Computed values

Compound & Space group & System & Functional & Theoretical bandgap [eV] & lab value \\
\hline
tetragonal CuMnTeO$_6$ & #102 & - & HSE & 1.30 & - \\
rhombohedral Na$_2$AgSb & #160 & - & HSE & 0.27 & - \\
CuAu-ordered GaP$_{0.5}$As$_{0.5}$ & - & biaxial ε$_∥$ = -3%, (001) plane & GW (G₀W₀@PBE) & 1.38 & unstrained GaP0.5As0.5 (alloy, F-43m): band gap = 2.0 eV (300 K) \\
rock-salt lanthanum antimonide & #225 & - & RPBE & 0.00 & band gap = 0 eV (NaCl type, a metal, no gap) \\
rhombohedral MgPdF$_6$ & #148 & - & DD-r2SCANH with spin-orbit coupling & 6.63 & - \\
orthorhombic Rb$_2$Pd$_3$S$_4$ & #69 & - & HSEsol & 2.20 & - \\
orthorhombic Rb$_2$PtAs$_2$ & #63 & - & HSE & 1.26 & - \\
monoclinic KAs$_2$F$_7$ & #14 & - & GW (G₀W₀@r2SCAN) & 8.62 & - \\